Computed values

UAg2Ba2Se5 [C2/m, #12] was studied in r2SCAN+rVV10, where its largest spin moment within a sphere equals 2.03 μB. Within DFT-HSE06, PbIBr [Pnma, #62] is found to have a calculated band gap of 3.26 eV. ZnWN2 [P63/mmc] was studied in DFT-HSE06, where its elastic Debye temperature equals 528.4 K. Ag4Cu8RhP3S16 [Cm] was studied in DFT-r2SCAN, where its density equals 4.60 g/cm³, its energy above competing phases equals 41 meV/atom and its cohesive energy equals 3.60 eV/atom. Within DFT-HSE06, MgCaTe2 [R-3m, #166] is found to have a calculated least direct gap of 3.17 eV. AlAgS2 [Pna2_1, #33] was studied in DFT-r2SCAN, where its r2SCAN gap without the coupling equals 2.67 eV. In experiments on AlAgS2 (I-42d), the band gap is 3.19 eV (the energy of the direct band-edge exciton, at 300 K, by thermoreflectance spectroscopy, on a single crystal). Within DFT-r2SCAN, a neutral Mn vacancy in γ2-Mn5Al8 [R3m] (site 3a at 0 0 0, Mn-rich) (remark: ends as Al on Mn's site beside a vacancy of Al) is found to have a defect formation energy of 0.55 eV. europium chlorapatite (Eu5P3O12Cl) was studied in DFT-r2SCAN, where its volume equals 14.4 Å³/atom. BeCu2Cl4 [I-42m] was studied in DFT-PBEsol, where its hole mass (harmonic mean over directions) equals 1.890 m_e, its shear modulus (Hill average) equals 12.95 GPa, its Young's modulus (Hill average) equals 34.34 GPa, its elastic constant C11 equals 42.20 GPa, its elastic constant C12 equals 21.59 GPa and its elastic constant C13 equals 31.17 GPa. Within DFT-r2SCAN, PtFe6Ni7 [P4/mmm] (at 4.5 GPa) is found to have a lattice constant a of 2.532 Å, a lattice constant c of 24.60 Å, a density of 9.908 g/cm³, a mean distance to the nearest neighbour of 2.491 Å, a shortest distance from Fe to its first shell of neighbours of 2.486 Å and a longest distance from Fe to its first shell of neighbours of 2.532 Å. Within DFT-r2SCAN, BiB2O4F [P3_2, #145] (remark: signs depend on the cell's orientation) is found to have a piezoelectric strain coefficient (d11) of 0.0 pC/N, a piezoelectric strain coefficient (d14) of -3.0 pC/N, a piezoelectric strain coefficient (d15) of 8.2 pC/N, a piezoelectric strain coefficient (d22) of -1.1 pC/N, a piezoelectric strain coefficient (d31) of 0.7 pC/N and a piezoelectric strain coefficient (d33) of 5.7 pC/N. Ni2Pd5 [I4/mmm] was studied in DFT-r2SCAN, where its bulk modulus equals 190 GPa. Within r2SCAN+rVV10, a film of TiN(100) (Fm-3m) on SrZn2As2(0001) (P-3m1) is found to have a shortest distance across of 2.19 Å and an interface dipole of -1.16 eV. HgCa [Cmcm, #63] was studied in MACE-MPA-0 (machine-learned potential), where its volume equals 28.8 Å³/atom. CuZrGeAs [P4/nmm, #129] was studied in DFT-r2SCAN, where its elastic constant (C11) equals 209 GPa, its elastic constant (C12) equals 84.8 GPa, its elastic constant (C13) equals 92.6 GPa, its elastic constant (C33) equals 180 GPa, its elastic constant (C44) equals 69.3 GPa and its elastic constant (C66) equals 83.5 GPa. Pd3Te [Fm-3m, #225] was studied in DFT-r2SCAN, where its states at the Fermi level equals 0.42 per eV per atom. Substitutional cobalt on the iridium site in V3IrO9 [C2/c, #15] was studied in r2SCAN with HSE06 band edges, where its unpaired electrons (charge 0) equals 0.00 and its unpaired electrons (charge -1) equals 3. Within TASK, HgCd2Be2S5 [R3m, #160] is found to have a mean electron mass of 0.31 m_e. SnIr2Hf2 [P4/mbm, #127] was studied in DFT-r2SCAN, where its electrons per atom (filled shells, Hf 5d) equals 3.0, its band centre from the Fermi level (filled shells, Hf 5d) equals -3.16 eV, its electrons per atom (filled shells, Ir 5d) equals 8.0, its band centre from the Fermi level (filled shells, Ir 5d) equals -3.13 eV, its electrons per atom (filled shells, Sn 5s) equals 1.4 and its band centre from the Fermi level (filled shells, Sn 5s) equals -7.93 eV. Within DFT-r2SCAN, RhSr2O3 [Immm, #71] is found to have a hole mass (along a) of 0.30 m_e and a hole mass (along b) of 2.9 m_e. Na3Tb3ZrS8 [R-3m] was studied in DFT-r2SCAN (remark: 4f levels left out), where its energy above hull equals 0.0 meV/atom and its density equals 4.15 g/cm³. Within DFT-r2SCAN, RhMgSr [P-62m, #189] is found to have a width of hyperbolic range of 0.00 eV and a mean interband ε2 from 800 to 2500 nm of 41. Within r2SCAN+SOC, CaYSeS [R3m] is found to have a calculated band gap of 0.00 eV. Within r2SCAN+rVV10 shifted to the HSE06 gap, Th2CCl3 [C2/m, #12] is found to have a refractive index at long wavelengths of 2.70, an electronic permittivity of 7.31, a refractive index at 589 nm of 2.18, a birefringence at long wavelengths of 0.141, a birefringence at 589 nm of 1.233 and an onset of direct absorption at 1 per μm of 0.98 eV. AgZrO5P [C2/c, #15] was studied in DFT-HSE06, where its electronic permittivity equals 3.43, its refractive index equals 1.85, its birefringence equals 0.127, its reflectance below the gap equals 0.089 and its electronic polarisability equals 11.4 Å³ per formula unit. Within DFT-r2SCAN, LaRuSi2 [P21/m] is found to have a volume of 19.1 Å³/atom. C4H16ClN8NpO6 [C2/c, #15] was studied in r2SCAN+rVV10, where its energy above hull equals 26 meV/atom, its cohesive energy equals 4.46 eV/atom, its density equals 2.62 g/cm³ and its formation energy with spin-orbit coupling equals -0.852 eV/atom. Within DFT-PBEsol, GaLaF6 [R-3, #148] (on the lattice of LaRhF6) is found to have a lowest optical phonon at the zone centre (negative if imaginary) of 64.13 cm⁻¹, a mean electronic relative permittivity of 2.165, a long-wavelength refractive index (mean over directions) of 1.472 and a birefringence (extraordinary less ordinary index) of 0.014. Zn4B6O12Se [I-43m] (at 300 K) was studied in DFT-r2SCAN, where its isotopically pure lattice thermal conductivity equals 20 W/(m K), its isochoric heat capacity equals 2.44 MJ/(m³ K), its heat capacity weighted anharmonic linewidth percent of frequency equals 0.91 and its cubic forces at classical thermal displacements percent of harmonic equals 12. La2Ge2S3OCl2 [Pm] was studied in DFT-PBEsol (remark: doubtful), where its mean electronic relative permittivity equals 4.980 and its long-wavelength refractive index (mean over directions) equals 2.232. I4/mmm In(101) on P-3m1 MgI2(0001) was studied in r2SCAN+rVV10, where its shortest distance across equals 3.82 Å and its interface dipole equals 0.314 eV. TaMoCo5Ni [P4/mmm] was studied in DFT (LDA) (remark: doubtful: it includes the strain energy of another functional's geometry), where its energy of formation equals -0.23 eV/atom.